At the GGA-PBEsol level, Pd9Fe2Mg [I4/mmm, no. 139] (I4/mmm chemical order, 56% hetero-pairs) shows a DOS near EF (about ±0.4 eV) of 0.878 states/eV per atom, a spin polarisation in the vicinity of the Fermi level of -22.05 %, a maximum local spin moment of 3.283 μ_B and a total energy with respect to the P4/mmm-ordered phase of 1.665 meV/atom. According to B1WC, K2Mg2Si2O7 [P-31m] has a computed direct band gap of 6.869 eV. According to r²SCAN, WYB4 [Immm, no. 71] has a ρ of 8.72 g/cc, an E_hull (compound itself excluded from the hull) of 224 meV/atom, an atomization energy per atom of 6.55 eV/atom and a DOS at the Fermi level of 0.30 per eV per atom. According to r²SCAN, Hf2IrGa2 [P4/mnc] has an optical reflectivity R at 450 nm of 48 %, an optical reflectivity R at 550 nm of 49 %, an optical reflectivity R at 633 nm of 53 % and an optical reflectivity R at 650 nm of 54 %. At the r²SCAN level, Hf6Fe2CoN6 [Fmmm] shows a net magnetization of 0.20 μB/atom. At the AM05 level, Ba2CN2H2 [P-3m1] shows a C13 of 28.64 GPa, a C33 of 67.83 GPa, a C44 of 2.35 GPa, a Poisson's ratio νH in the Hill approximation of 0.402, a longitudinal sound speed in the polycrystalline material of 3.757 km/s and a S-wave velocity of the polycrystalline material of 1.522 km/s. At the r²SCAN+U level, RhMnLi4O6 [C2, no. 5] shows a formation energy of -1.92 eV/atom. At the SevenNet-0 (machine-learned potential) level, Ru7Ta [P-6m2, no. 187] shows a C44 of 25.75 GPa, a Poisson's ratio νH in the Hill approximation of 0.443, a longitudinal sound speed in the polycrystalline material of 5.037 km/s, a S-wave velocity of the polycrystalline material of 1.618 km/s and a Debye temperature ΘD from the average sound velocity of 225.0 K. According to r²SCAN, NaGeNbO5 [C2/c, no. 15] has an electron band mass of 0.99 m0. According to r²SCAN, Ni2BaSi2 [Cmcm, no. 63] has a shear modulus μ of 41 GPa and an elastic modulus of 102 GPa. According to r²SCAN+rVV10, RhPd3Cs2Te6 [R-3m, no. 166] has a computed band gap of 0.00 eV. According to r²SCAN+rVV10, RbNa3Pa4S12 [Im-3] has a n(Rb 4p) per atom summed over filled states of 6.0, a rubidium 4p band centre (filled states only, valence band top at zero) of -9.35 eV, a n(Pa 6d) per atom summed over filled states of 2.8, a n(Pa 5f) per atom summed over filled states of 1.7, a protactinium 5f band centre (filled states only, valence band top at zero) of -1.08 eV and a n(S 3p) per atom summed over filled states of 4.5. According to GGA-PBEsol, Cu2BeSiS4 [I-42m, no. 121] (biaxially strained by +3% in the (100) plane, cell otherwise fixed) has a lowest zone-centre optic mode frequency (negative when imaginary) of 99.82 cm-1. At the r²SCAN level, Ag4Tl4S6TeSe [P1] (+3.6% uniaxial strain along [001]) shows an atomic volume of 27.3 Å³ per atom. According to r²SCAN, GeSi2O6 [P43212, no. 96] (remark: without LO-TO splitting) has a highest optical phonon frequency at Γ of 1203 cm-1. According to a hybrid's calculation of manganese's light (HSE06 ΔSCF on r²SCAN+U's structure, scaled to measurement), HfMgO3 [R3c, no. 161] has a Mn²⁺ emission energy of 1.75 eV.